DFT results

In₄Sn (P-42₁c) was studied in r2SCAN+rVV10, where its atomic volume equals 26.9 A^3/atom.

Rb2TiO3 (P21/m) was studied in r2SCAN, where its total (electronic + ionic) dielectric constant equals 11.0.

Within PBE, B₂O₃ (R-3c) is found to have a density ρ of 3.64 g/cc, an energy relative to competing phases of 833 meV atom⁻¹ and a cohesive energy per atom of 5.91 eV per atom. As measured, B2O3 (amorphous) has a density of 1.8 g/cm³ (ambient conditions). As measured, B2O3 (phase not stated) has a cohesive energy of 6.18 eV per atom.

chalcopyrite CdGeAs2 (I-42d) was studied in HSE06, where its calculated E_g equals 0.52 eV. Measurements on it find a band gap of 0.57 eV.

AsCuSe₄Zn (I-4) was studied in r2SCAN+rVV10, where its calculated minimum direct energy gap equals 0.65 eV.

Within r2SCAN, CuHfP₂Zr (P-3m1) is found to have a K_0 of 153 GPa.

AsO₂ (C2/c) was studied in r2SCAN, where its ΔE_f equals -1.14 eV per atom. In the lab, As2O4 (phase not stated) shows a formation enthalpy of -800.1 kJ/mol, or -1.3821 eV/atom (298 K).

LuO₃Sc (Pnma) was studied in PBE, where its atomic volume equals 12.2 A^3/atom.

Within MACE-MPA-0+D3(BJ) (machine-learned potential), CO₈Si₃ (P3m1) is found to have a lowest zone-center optical phonon frequency (negative if imaginary) of -210.5 cm^-1.

FH₃Mg₂ (Imma) was studied in PBEsol, where its calculated E_g equals 4.10 eV.

As₂Pd₂Sr (I4/mmm) was studied in PBEsol, where its magnetization M equals 0.00 μ_B/atom.

AlN₃Sc₂ (P-3m1) (under biaxial strain of +2% in the (10-10) plane) was studied in PET-OMat-S (machine-learned potential), where its average lattice thermal conductivity at room temperature equals 11.27 W/mK, its lattice thermal conductivity κ_⊥ (normal to c) at room temperature equals 11.05 W/mK, its c-axis κ_lat at room temperature equals 11.71 W/mK and its direction-averaged lattice contribution to the thermal conductivity at room temperature with every element isotopically pure equals 11.27 W/mK.

MgO₃Zr (R-3) was studied in r2SCAN, where its atomic volume equals 11.6 A^3/atom.

alpha-Mg₃Sb₂ (3 GPa) was studied in PET-OMAD-S (machine-learned potential), where its single-crystal elastic constant C44 equals 25.94 GPa, its ν_H equals 0.315, its longitudinal wave speed c_L in a polycrystal equals 4.511 km s⁻¹, its transverse elastic wave velocity in the polycrystal equals 2.346 km s⁻¹ and its elastic-constant Debye temperature T_D equals 270.4 K. Experimentally, Mg3Sb2 (P-3m1) at ambient pressure has a longitudinal speed of sound of 3.79 km/s, a transverse speed of sound of 1.98 km/s and a Debye temperature of 241 K (single crystal, calorimetric, T^3 term of low-temperature heat capacity).

HNa₃O (R3c) was studied in the Wannier-Mott model (on r2SCAN's masses and permittivity), where its Wannier-Mott exciton binding energy equals 0.747 eV and its Wannier-Mott exciton radius equals 3.3 Å.

Ti3Co5Ni15P6 (R3m) was studied in r2SCAN, where its transport spin polarization (negative if minority spins dominate) equals -3 %, its minimum directional plasma frequency equals 1.16 eV, its intraband plasma frequency maximised over crystal directions equals 1.30 eV, its product of bulk resistivity and electron mean free path equals 42.5 10⁻¹⁶ Ω m², its (ρλ)_min (best transport axis) equals 39.8 10⁻¹⁶ Ω m² and its resistivity scaling figure of merit ρ_0 × λ (worst axis) equals 49.3 10⁻¹⁶ Ω m².

Within r2SCAN, Lu₄PbRbTe₄ (R-3m) is found to have a density ρ of 7.90 g/cc, an energy relative to competing phases of 23 meV atom⁻¹, a cohesive energy per atom of 4.28 eV per atom and a DOS at E_F of 0.28 per eV per atom.

B₃FO₄ (P2₁) was studied in r2SCAN, where its magnetization M equals 0.00 μ_B/atom.

AlB₂FeRh₄Sc₂ (P4/mbm) was studied in r2SCAN, where its density ρ equals 8.00 g/cc, its energy relative to competing phases equals 16 meV atom⁻¹, its cohesive energy per atom equals 5.95 eV per atom and its DOS at E_F equals 0.32 per eV per atom.

U5C2PS2 (R3m) was studied in r2SCAN, where its atomic volume equals 19.5 A^3/atom.

Within PBEsol, Ge: germanium with 2 C added and 3 Ge removed, structure e70e41 is found to have an E − E_start of -0.27 eV.

Within r2SCAN+U+rVV10, Ge₃Mn₂O₈ (C2/m) is found to have a density ρ of 5.47 g/cc and an energy relative to competing phases of 11 meV atom⁻¹.

Within r2SCAN, Ba2Pd4Sb2S (P-3m1) is found to have a ΔE_f of -1.06 eV per atom.

Within r2SCAN, CaO3(BrO3) (Cc) (remark: the magnetic order is undecided) is found to have a maximum local moment m_max of 0.30 Bohr magnetons, a magnetic polarization J of 0.00 T and a ferromagnetic stabilization energy relative to the lowest competing magnetic order of 0.0 meV per magnetic atom.